Computed values

Within hybrid DFT (HSE06), tetragonal Ga<sub>3</sub>AgAs<sub>2</sub>Se<sub>2</sub> (space group P-4m2) is found to have a calculated smallest direct band-gap energy E<sub>g</sub>,dir of 0.95 eV and a calculated E<sub>gap</sub> with SO coupling of 0.88 eV. Within hybrid DFT (HSE06), triclinic MnSb<sub>2</sub>H<sub>4</sub>F<sub>16</sub> (space group P-1) is found to have a calculated smallest direct band-gap energy E<sub>g</sub>,dir of 4.76 eV and a calculated E<sub>gap</sub> with SO coupling of 4.72 eV. Within hybrid DFT (HSE06), MgPuO4 (space group P21/c) is found to have a calculated smallest direct band-gap energy E<sub>g</sub>,dir of 2.20 eV. Within hybrid DFT (HSE06), rhombohedral BaRbI<sub>3</sub> (space group R-3) is found to have a calculated smallest direct band-gap energy E<sub>g</sub>,dir of 5.09 eV. Ag2HgSiSeS3 (space group Pc) was studied in r2SCANh, where its calculated smallest direct band-gap energy E<sub>g</sub>,dir equals 1.88 eV, its calculated E<sub>gap</sub> with SO coupling equals 1.87 eV, its volumetric mass density equals 5.56 g/cm^3 and its formation energy with respect to competing phases equals 20 meV/atom. CrAlMnO<sub>4</sub> spinel (space group Imma) was studied in r2SCAN+U, where its calculated smallest direct band-gap energy E<sub>g</sub>,dir equals 3.17 eV. K2(OH)Cl (space group P21/m) was studied in hybrid DFT (HSE06), where its calculated smallest direct band-gap energy E<sub>g</sub>,dir equals 5.49 eV and its calculated E<sub>gap</sub> with SO coupling equals 5.49 eV. monoclinic BiLaS<sub>3</sub> (space group P2<sub>1</sub>/m) was studied in hybrid DFT (HSE06), where its calculated smallest direct band-gap energy E<sub>g</sub>,dir equals 1.95 eV, its calculated E<sub>gap</sub> with SO coupling equals 1.32 eV and its calculated smallest same-k valence-to-conduction gap with SOC equals 1.32 eV. Within DFT (r2SCAN), orthorhombic SnHfO<sub>4</sub> (space group Pmmm) is found to have a calculated smallest direct band-gap energy E<sub>g</sub>,dir of 2.75 eV. Within r2SCAN+U, trigonal Ni<sub>2</sub>HgRb<sub>3</sub>F<sub>9</sub> (space group P-3m1) is found to have a calculated smallest direct band-gap energy E<sub>g</sub>,dir of 3.39 eV and a calculated E<sub>gap</sub> with SO coupling of 3.28 eV. monoclinic TlRbSiTeSe<sub>2</sub> (space group C2/m) was studied in r2SCAN+rVV10, where its calculated smallest direct band-gap energy E<sub>g</sub>,dir equals 1.44 eV and its calculated E<sub>gap</sub> with SO coupling equals 1.30 eV. Within hybrid DFT (HSE06), A-site-ordered perovskite Mn<sub>4</sub>Cu<sub>3</sub>CaO<sub>12</sub> is found to have a calculated smallest direct band-gap energy E<sub>g</sub>,dir of 2.08 eV. Within hybrid DFT (HSE06), orthorhombic Fe<sub>4</sub>Ba<sub>5</sub>S<sub>11</sub> (space group Pmn2<sub>1</sub>) is found to have a calculated smallest direct band-gap energy E<sub>g</sub>,dir of 2.05 eV. Within hybrid DFT (HSE06), tetragonal FeCuTlSe<sub>2</sub> (space group I-4m2) is found to have a calculated smallest direct band-gap energy E<sub>g</sub>,dir of 1.83 eV. Cs3TeF (space group Pm-3m) was studied in hybrid DFT (HSE06), where its calculated smallest direct band-gap energy E<sub>g</sub>,dir equals 3.16 eV. PuBrCl3 (space group Cmcm) was studied in hybrid DFT (HSE06), where its calculated smallest direct band-gap energy E<sub>g</sub>,dir equals 2.12 eV. SrFeF5 (space group P21/c) was studied in r2SCAN+U, where its calculated smallest direct band-gap energy E<sub>g</sub>,dir equals 3.75 eV. triclinic Cm<sub>3</sub>Os<sub>2</sub>O<sub>10</sub> (space group P-1) was studied in hybrid DFT (HSE06), where its calculated smallest direct band-gap energy E<sub>g</sub>,dir equals 0.92 eV. Within hybrid DFT (HSE06), monoclinic UPb<sub>2</sub>Tl<sub>2</sub>S<sub>6</sub> (space group C2/m) is found to have a calculated smallest direct band-gap energy E<sub>g</sub>,dir of 2.18 eV, a calculated E<sub>gap</sub> with SO coupling of 1.86 eV and a calculated smallest same-k valence-to-conduction gap with SOC of 1.90 eV. monoclinic NbGaO<sub>4</sub> (space group C2/m) was studied in DFT (r2SCAN), where its calculated smallest direct band-gap energy E<sub>g</sub>,dir equals 4.30 eV. tetragonal GaFr<sub>2</sub>Cl<sub>5</sub> (space group I4mm) was studied in hybrid DFT (HSE06), where its calculated smallest direct band-gap energy E<sub>g</sub>,dir equals 4.90 eV, its calculated E<sub>gap</sub> with SO coupling equals 4.89 eV and its calculated smallest same-k valence-to-conduction gap with SOC equals 4.89 eV. orthorhombic Ta<sub>2</sub>MgN<sub>4</sub> (space group Pnma) was studied in DFT (r2SCAN), where its calculated smallest direct band-gap energy E<sub>g</sub>,dir equals 1.56 eV. Within hybrid DFT (HSE06), triclinic CaMo<sub>2</sub>O<sub>11</sub>Se<sub>2</sub> (space group P-1) is found to have a calculated smallest direct band-gap energy E<sub>g</sub>,dir of 3.76 eV and a calculated E<sub>gap</sub> with SO coupling of 3.68 eV. Within hybrid DFT (HSE06), LaTaON2 (space group Pna21) is found to have a calculated smallest direct band-gap energy E<sub>g</sub>,dir of 2.09 eV. Experiment gives LaTaON2 (alloy, Imma) a band gap of 2.0 eV (optical measurement). monoclinic SnBa<sub>3</sub>P<sub>3</sub> (space group P2<sub>1</sub>/c) was studied in hybrid DFT (HSE06), where its calculated smallest direct band-gap energy E<sub>g</sub>,dir equals 1.39 eV, its calculated E<sub>gap</sub> with SO coupling equals 1.38 eV and its calculated smallest same-k valence-to-conduction gap with SOC equals 1.39 eV. Within hybrid DFT (HSE06), rhombohedral AlAg<sub>2</sub>TlF<sub>6</sub> (space group R-3) is found to have a calculated smallest direct band-gap energy E<sub>g</sub>,dir of 4.22 eV, a calculated E<sub>gap</sub> with SO coupling of 4.10 eV and a calculated smallest same-k valence-to-conduction gap with SOC of 4.10 eV. cubic TiBi<sub>12</sub>O<sub>20</sub> (space group I23) was studied in hybrid DFT (HSE06), where its calculated smallest direct band-gap energy E<sub>g</sub>,dir equals 3.95 eV. Within hybrid DFT (HSE06), TlTaO3F2 (space group Cc) is found to have a calculated smallest direct band-gap energy E<sub>g</sub>,dir of 2.91 eV, a volumetric mass density of 8.19 g/cm^3 and a formation energy with respect to competing phases of 115 meV/atom. MgIn2GeN4 (space group I-42m) was studied in hybrid DFT (HSE06), where its calculated smallest direct band-gap energy E<sub>g</sub>,dir equals 1.94 eV and its calculated E<sub>gap</sub> with SO coupling equals 1.93 eV. Within hybrid DFT (HSE06), Cs2MnSiO4 (space group Cmc21) is found to have a calculated smallest direct band-gap energy E<sub>g</sub>,dir of 4.05 eV. Within hybrid DFT (HSE06), monoclinic Ca<sub>2</sub>CN<sub>2</sub>I<sub>2</sub> (space group C2/m) is found to have a calculated smallest direct band-gap energy E<sub>g</sub>,dir of 4.98 eV. monoclinic NpRh<sub>2</sub>Cs<sub>2</sub>S<sub>6</sub> (space group C2/m) was studied in hybrid DFT (HSE06), where its calculated smallest direct band-gap energy E<sub>g</sub>,dir equals 2.28 eV.